QSGW gives Si2CN4 [Aea2] (under +2.25% shear between [001] and [100]) a calculated band gap of 7.64 eV. r2SCAN+rVV10 predicts that ZrCe3K3S8 [R-3m] has an effective mass of electrons of 0.96 m_e. HSE06 predicts that RuLa2LiO6 [C2/m] (remark: not the ground state) has a cell volume per atom of 12.1 Å³/atom. Experimentally, RuLa2LiO6 (P21/c) has a volume of 12.20 Å³/atom (diffraction). optB86b-vdW gives FeNi5 [P2/m] a magnetic moment of 0.98 Bohr magnetons per atom. r2SCAN gives CuRu2NbTa2 [P4mm] a ΔEf of -0.17 eV per atom. r2SCAN predicts that Nb2MgO6 [P42/mnm] has a hull distance of 36 meV atom⁻¹, an E_coh of 6.47 eV per atom and a crystal density of 4.95 g/cm3. Experimentally, Nb2MgO6 (columbite, Pbcn) has a density of 5.04 g/cm³. r2SCAN+rVV10 predicts that Pa2In2S5 [Cmce] has a spontaneous magnetization of 0.11 T and a spin polarization of the density of states at the Fermi level of 100 %. r2SCAN predicts that Zn11RhCa [C2/m] has a calculated band gap of 0.00 eV. r2SCAN gives Ag2Rb3HAs4O14 [P-1] a dNN(H–O) of 1.20 Å, a dNN(As–O) of 1.65 Å, a dNN(Ag–O) of 2.14 Å and a dNN(Rb–O) of 2.88 Å. PBEsol predicts that AlGaP2 [C2/m] (at 2 gigapascals) (remark: doubtful) has a static εr of 13.0. r2SCAN gives a random alloy of Hf0.75Mn0.25B2 [P6/mmm] a site-averaged size of the atomic-sphere spin moment on manganese of 3.45 μ_B. r2SCAN gives IrNd3O7 [Pm] (remark: has imaginary modes; may be too low, without LO-TO splitting) a phonon cut-off frequency ν_max of 694 cm^-1. r2SCAN predicts that Dy3CS2 [Immm] (remark: 4f moments left out) has a magnetic moment of 0.00 Bohr magnetons per atom. r2SCAN with spin–orbit coupling predicts that ScLiFr2F6 [Fm-3m] has a valence-band spin splitting of 0.00 meV, a k-linear spin-splitting coefficient of the valence band of 0.00 eV Å, a split-off gap in the conduction band of 0.027 eV, a spin splitting of the conduction band of 0.00 meV and a linear spin-splitting coefficient of the conduction band of 0.00 eV Å. r2SCAN predicts that In2ZnSc [Cmcm] has a mean Bader atomic volume of scandium of 12.7 Å3, a mean Bader atomic volume of zinc of 19.3 Å3 and a mean Bader atomic volume of indium of 24.9 Å3. r2SCAN+U predicts that CrLaTeO6 [P-31c] has a largest sphere-integrated spin magnetisation of 2.43 μ_B. r2SCAN+rVV10 predicts that UCsH2Cl8 [P-1] has a ΔEf of -1.66 eV per atom. PBEsol gives SnLiAs [R-3m] a ΔEf of -0.38 eV per atom. PET-MAD-S 1.6 (machine-learned potential) predicts that CuLaSe2 [R-3m] has a cell volume per atom of 33.7 Å³/atom. In the lab, CuLaSe2 (P21/c) shows a volume of 23.06 Å³/atom (diffraction). r2SCAN predicts that Tc2PdCsO8 [C2/m] has an average Bader charge of Cs of 0.93 e, an average Bader charge of Pd of 1.02 e, an average Bader charge of Tc of 2.52 e and an average Bader charge of O of -0.87 e. r2SCAN predicts that IrSr2LiO6 [I4/m] has a ΔEf of -2.02 eV per atom. r2SCAN with spin–orbit coupling gives negative charge carriers (e⁻) in L12 Pt3Ti [Pm-3m] (remark: The undoped crystal's own electrons and holes change the coefficient by 10 μV/K or more up to 10²¹ per cm³ at 300 K, up to 10²¹ at 600 K and up to 10²¹ at 900 K, and the second set's often at heavier doping and lower temperature too. Those values hang on the overlap, and on giving electrons and holes the same relaxation time. HSE06 gives these bands no gap) a Seebeck coefficient (1e+18 cm⁻³ doping, 600 K) of -22 μV K⁻¹, a Seebeck coefficient (1e+19 cm⁻³ doping, 600 K) of -22 μV K⁻¹, a Seebeck coefficient (1e+20 cm⁻³ doping, 600 K) of -23 μV K⁻¹ and a Seebeck coefficient (1e+21 cm⁻³ doping, 600 K) of -32 μV K⁻¹. PBEsol+D3(BJ) predicts that CaPS2Br [C2/m] (remark: doubtful: it includes the strain energy of another functional's geometry) has a ΔEf of -1.16 eV per atom. r2SCAN gives a Zr4CO(100) slab [P2/m] (outermost layer 2 Zr, subsurface CO) an azimuthally averaged tensile surface stress of 1.0 N/m.